First-principles data

Compound & Space group & Case & Method & Remark & Result & measured \\
\hline
BiAl2Te4 & I4/m, No. 87 & - & r2SCAN+rVV10 & - & energy above hull 85 meV/atom; cohesive energy 3.25 eV/atom; density 5.55 g/cm³; formation energy with spin-orbit coupling -0.363 eV/atom & - \\
C32H34N4O6 & P-1 & - & r2SCAN+rVV10 & - & mean electron mass 2.00 electron masses & - \\
BaIr$_{2}$B$_{2}$ & I4/mmm, #139 & - & r2SCAN meta-GGA & - & superconducting temperature at other mu star (0.10) 0.11 K; superconducting temperature at other mu star (0.16) 0.00 K & - \\
CrSbS$_{4}$ & C2/m, #12 & - & r2SCAN+rVV10 & - & hole mass (along a) 0.52 m_e; hole mass (along b) 2.8 m_e; hole mass (normal to the ab plane) 9.4 m_e & - \\
Er$_{4}$(Te$_{4}$O$_{10}$)(SO$_{4}$)$_{4}$ & P$\bar{1}$, #2 & - & r2SCAN meta-GGA & - & elastic constant (C44) 16.0 GPa; elastic constant (C55) 22.5 GPa; elastic constant (C66) 36.4 GPa; elastic constant (C14) -4.3 GPa; elastic constant (C15) -1.2 GPa; elastic constant (C16) 14.9 GPa & - \\
Mg$_{3}$ZrRh$_{3}$ & Cmmm, #65 & - & r2SCAN meta-GGA & - & unscreened plasma energy of free electrons 3.75 eV; least unscreened plasma energy over polarisations 3.43 eV; lowest plasmon 12.71 eV; plasmonic quality −ε1/ε2 at 633 nm 0.08; sunlight absorbed by an opaque piece 43 %; daylight through a 10 nm film 28 % & - \\
La$_{2}$NiRh$_{4}$As$_{3}$ & P$\bar{4}$m2, #115 & - & r2SCAN meta-GGA & - & volume 18.1 Å³ per atom & - \\
Ga$_{2}$AlAsSb$_{2}$ & I$\bar{4}$m2, #119 & - & PET-OMat-S (machine-learned potential) & - & lowest optical phonon at the zone centre (negative if imaginary) 29.72 cm⁻¹ & - \\
AuAlSe$_{2}$ & P4$_{2}$/m, #84 & - & r2SCAN+rVV10 & - & electron mass (in the ab plane) 0.56 m_e; electron mass (along c) 0.91 m_e & - \\
Li2BeSiS4 & P-42c & - & r2SCAN meta-GGA & - & density 2.11 g/cm³; energy above competing phases 32 meV/atom; cohesive energy 4.12 eV/atom & - \\
PtCrO$_{4}$ & I4$_{1}$md, #109 & - & HSE06 hybrid DFT & - & theoretical gap of one spin 2.62 eV & - \\
HfZrGe$_{2}$As$_{2}$ & P4mm, #99 & neutral Zr$_{Hf}$ defect, 24-atom cell, from the pure elements & SevenNet-0 (machine-learned potential) & - & defect formation energy -0.24 eV & - \\
In$_{4}$AlAs$_{5}$ & Cm, #8 & - & BEEF-vdW & doubtful: the gap is so narrow that the bands may be crossed or inverted & theoretical smallest direct gap 0.086 eV & - \\
SrAs & P$\bar{6}$2m, #189 & - & r2SCAN and r2SCAN+rVV10 & signs depend on the cell's orientation & ions' part of the Pockels coefficient (r11) -0.06 pm/V & - \\
Pd5Zn2In & I4/mmm & - & r2SCAN meta-GGA & - & permittivity at 633 nm (ε1) -9.4; permittivity at 633 nm (ε2) 20 & - \\
KErO$_{2}$ & R$\bar{3}$m, #166 & Ba$_{K}$ defect & r2SCAN with HSE06 band edges & further charges may be stable & unpaired electrons (charge +1) 0.00; unpaired electrons (charge 0) 1 & - \\
Sr3S2Te & P-3m1 & - & PBEsol+D3(BJ) & - & mean electron mass 0.37 electron masses & - \\
NbW4 & C2/m & (100) surface, 19.4 Å film & BEEF-vdW & doubtful: it includes the strain energy of another functional's geometry & surface energy 3.63 J/m² & - \\
Ca5Ge2N6 & C2/c & (11-1) surface & r2SCAN+rVV10 & - & surface energy 1.21 J/m² & - \\
Sc$_{3}$Pd$_{4}$In$_{4}$ & Immm, #71 & - & r2SCAN meta-GGA & - & interband ε2 (0.5 eV) 72; interband ε2 (0.75 eV) 78; interband ε2 (1 eV) 56; interband ε2 (1.25 eV) 36; interband ε2 (1.5 eV) 23; interband ε2 (2 eV) 15 & - \\
MgPd deposited on GaN (000$\bar{1}$) & - & - & r2SCAN with HSE06 band edges & this method failed its lab check & electron barrier 0.76 eV; hole barrier 2.39 eV & - \\
Mg$_{2}$TiZn$_{3}$ & P4/mmm, #123 & - & r2SCAN meta-GGA & - & mean Bader charge (Mg) 1.54 e; mean Bader charge (Ti) 1.03 e; mean Bader charge (Zn) -1.37 e & - \\
tantalum disilicide (TaSi$_{2}$) & Cmcm, #63 & - & MACE-MPA-0 (machine-learned potential) & - & volume 14.5 Å³ per atom & TaSi2 (P6422): volume 14.47 Å³/atom (diffraction) \\
Na$_{6}$CoBr$_{8}$ & R$\bar{3}$m, #166 & - & r2SCAN+U+rVV10 & - & volume 26.5 Å³ per atom & - \\